First-principles data

crystal  space group  functional  remark  result  lab value
cubic Pt2ZnZr  Fm-3m  r²SCAN  -  energy above hull 79 meV/atom; cohesive energy 5.53 eV/atom; states at Fermi level 0.46 per eV per atom; unenhanced Sommerfeld coefficient 4.32 mJ/(mol K²); density 13.7 g/cm³; formation energy with spin-orbit coupling -0.869 eV/atom  -
orthorhombic B4CoFe4Ni3  Amm2  PBEsol+DMFT  -  electronic heat capacity coefficient γ 155.4 mJ/(mol K²)  -
orthorhombic IrMo5Ta6  Immm  r²SCAN  -  energy above hull 0.0 meV/atom; cohesive energy 7.25 eV/atom; states at Fermi level 0.50 per eV per atom; unenhanced Sommerfeld coefficient 14.0 mJ/(mol K²); density 14.73 g/cm³; formation energy with spin-orbit coupling -0.347 eV/atom  -
orthorhombic PbUO4 (lead uranate)  Pbcm  r²SCAN  -  vibrational entropy (50 K) 25.2 J/(mol K); vibrational entropy (100 K) 62.4 J/(mol K); vibrational entropy (200 K) 125.4 J/(mol K); vibrational entropy (298 K) 172.2 J/(mol K); vibrational entropy (600 K) 267.0 J/(mol K); vibrational entropy (1000 K) 341.4 J/(mol K)  -
orthorhombic HfPt4ScSi2  Amm2  r²SCAN  -  energy above hull 7 meV/atom; cohesive energy 6.47 eV/atom; states at Fermi level 0.28 per eV per atom; unenhanced Sommerfeld coefficient 5.28 mJ/(mol K²); density 13.86 g/cm³; formation energy with spin-orbit coupling -1.144 eV/atom  -
orthorhombic OP2Sr4  Cmce  r2SCAN+rVV10  -  vibrational entropy (50 K) 35.7 J/(mol K); vibrational entropy (100 K) 97.3 J/(mol K); vibrational entropy (200 K) 191.1 J/(mol K); vibrational entropy (298 K) 254.1 J/(mol K); vibrational entropy (600 K) 371.7 J/(mol K); vibrational entropy (1000 K) 459.9 J/(mol K)  -
amorphous Ti67Ta28Pb5 oxide  -  r2SCAN+rVV10  a learned potential made the glass  vibrational entropy at 300 K 2.25 k_B per atom; zero-point energy 72.6 meV/atom  -
Mg2Ni2Ge  Immm  r²SCAN  -  energy above hull 57 meV/atom; cohesive energy 3.62 eV/atom; states at Fermi level 0.33 per eV per atom; unenhanced Sommerfeld coefficient 3.95 mJ/(mol K²); density 5.25 g/cm³  -
cubic Ir2Te4Zn  Fd-3m  r2SCAN+rVV10  -  vibrational entropy (50 K) 27.3 J/(mol K); vibrational entropy (100 K) 90.3 J/(mol K); vibrational entropy (200 K) 189.7 J/(mol K); vibrational entropy (298 K) 254.8 J/(mol K); vibrational entropy (600 K) 373.8 J/(mol K); vibrational entropy (1000 K) 462.7 J/(mol K)  -
cubic N4SSr8  F-43m  r2SCAN+rVV10  -  vibrational entropy (50 K) 55 J/(mol K); vibrational entropy (100 K) 156 J/(mol K); vibrational entropy (200 K) 321 J/(mol K); vibrational entropy (298 K) 436 J/(mol K); vibrational entropy (600 K) 653 J/(mol K); vibrational entropy (1000 K) 816 J/(mol K)  -
cubic RhTeZn  F-43m  PBEsol+DMFT  -  electronic heat capacity coefficient γ 3.417 mJ/(mol K²)  -
rhombohedral CoCuTe6  R-3  r²SCAN  -  energy above hull 142 meV/atom; cohesive energy 2.72 eV/atom; states at Fermi level 0.54 per eV per atom; unenhanced Sommerfeld coefficient 10.08 mJ/(mol K²); density 7.45 g/cm³; formation energy with spin-orbit coupling 0.053 eV/atom  -
monoclinic Ge8La3Pd3  C2/m  r²SCAN  -  energy above hull 109 meV/atom; cohesive energy 4.59 eV/atom; states at Fermi level 0.36 per eV per atom; unenhanced Sommerfeld coefficient 11.8 mJ/(mol K²); density 7.44 g/cm³  -
cubic B4Nb3Ta  Pm-3m  PBEsol+DMFT  -  electronic heat capacity coefficient γ 3.688 mJ/(mol K²)  -
hexagonal Ag7Ba2In12  P-6  r²SCAN  -  energy above hull 56 meV/atom; cohesive energy 2.74 eV/atom; states at Fermi level 0.36 per eV per atom; unenhanced Sommerfeld coefficient 18.1 mJ/(mol K²); density 7.76 g/cm³  -
trigonal Ce2I2Si  P-3m1  r2SCAN+rVV10  -  energy above hull 13 meV/atom; cohesive energy 4.55 eV/atom; states at Fermi level 0.36 per eV per atom; unenhanced Sommerfeld coefficient 4.30 mJ/(mol K²); density 5.17 g/cm³  -
scandium aluminate perovskite (ScAlO3)  Pnma  first-order quasi-harmonic phonons in HSE06 (with r2SCAN's k-mesh correction)  -  mean linear thermal expansion at 300 K by HSE06 7.3 10⁻⁶/K; mean linear thermal expansion from 300 to 1000 K by HSE06 9.1 10⁻⁶/K; mean Grüneisen parameter at 300 K by HSE06 1.53; thermal pressure coefficient at 300 K by HSE06 4.75 MPa/K; Reuss bulk modulus at 300 K by HSE06 215.7 GPa; heat capacity at constant pressure at 300 K by HSE06 88.5 J/(mol K)  linear thermal expansion coefficient = 9 10⁻⁶/K (283 to 1373 K, high-temperature X-ray powder diffraction), bulk modulus = 218 GPa (GdFeO3-type perovskite, isothermal, from high-pressure compression)
monoclinic C3Ca2CdN6  C2/m  GGA-PBEsol  doubtful: it relaxed to a cell whose proportions differ from the given one's by over 8%  mean linear thermal expansion coefficient at 300 K 9.764 10⁻⁶/K; mean Grüneisen parameter at 300 K 1.048; heat capacity at constant pressure at 300 K 208.8 J/(mol K); entropy at 298.15 K 229.7 J/(mol K)  -
tetragonal AgRh2Y3  P4/mmm  PBEsol+DMFT  -  electronic heat capacity coefficient γ 8.880 mJ/(mol K²)  -
rhombohedral Cd4MgSe5  R3m  r2SCAN+rVV10  -  vibrational entropy (50 K) 81 J/(mol K); vibrational entropy (100 K) 178 J/(mol K); vibrational entropy (200 K) 320 J/(mol K); vibrational entropy (298 K) 413 J/(mol K); vibrational entropy (600 K) 583 J/(mol K); vibrational entropy (1000 K) 710 J/(mol K)  -
cubic MnNi7  Fm-3m  r²SCAN  -  energy above hull 17 meV/atom; cohesive energy 4.56 eV/atom; states at Fermi level 0.92 per eV per atom; unenhanced Sommerfeld coefficient 17.28 mJ/(mol K²); density 8.92 g/cm³  -
orthorhombic CaRh2YZn  Imm2  r²SCAN  -  isochoric heat capacity (50 K) 47.5 J/(mol K); isochoric heat capacity (100 K) 91.0 J/(mol K); isochoric heat capacity (200 K) 114.5 J/(mol K); isochoric heat capacity (298 K) 120.0 J/(mol K); isochoric heat capacity (600 K) 123.5 J/(mol K); isochoric heat capacity (1000 K) 124.5 J/(mol K)  -
monoclinic FeAsO4  P21/c  harmonic phonons in HSE06 (as a correction to r2SCAN's, with PBEsol+U's Born charges)  -  vibrational entropy at 298 K by HSE06 109.8 J/(mol K); harmonic heat capacity at 298 K by HSE06 106.8 J/(mol K); ratio of the lowest phonon gap's upper edge to its lower (1 if there is no gap) by HSE06 1.29; highest phonon at Γ without the LO shift by HSE06 982 cm⁻¹; most imaginary phonon (negative, or 0 if there is none) by HSE06 0 cm⁻¹; lowest optical phonon at Γ (negative if imaginary) by HSE06 87 cm⁻¹  FeAsO4 (phase not stated): standard entropy = 161.54 J/(mol K) (298 K), heat capacity = 117.05 J/(mol K) (298 K)
tetragonal B2CCeRh2  I4/mmm  r²SCAN  -  energy above hull 0.0 meV/atom; cohesive energy 6.50 eV/atom; states at Fermi level 0.33 per eV per atom; unenhanced Sommerfeld coefficient 4.74 mJ/(mol K²); density 8.39 g/cm³  Sommerfeld coefficient = 75 mJ/(mol K²) (from the heat capacity)